{"formula": "As in place of Si at the interface of NiSi(001) on Si(001)", "case": "1.12×10¹⁴ per cm²", "xc": "DFT-HSE06", "remark": "the contact is strongly strained; an idealized interface; the same calculation in r2SCAN failed its lab check", "energy of the substitutional solute deep inside the Si region, relative to the primary interface site [eV]": 0.94, "dopant energy on the Si lattice site in the third Si atomic layer from the interface, relative to the primary interface site [eV]": 0.15, "energy difference ΔE (substitutional site in the 2nd Si atomic plane minus main interfacial site) [eV]": -0.03, "total energy with the impurity replacing Si in the first atomic layer of Si minus that with it at the main interface site [eV]": 0.00, "energy difference ΔE (Si site in the bulk-like region of NiSi minus main interfacial site) [eV]": 1.08}
{"formula": "YHg2", "sg": "P6/mmm", "xc": "r2SCAN-L", "volume [Å³/atom]": 24.3, "observed": "volume 23.23 Å³/atom (diffraction)"}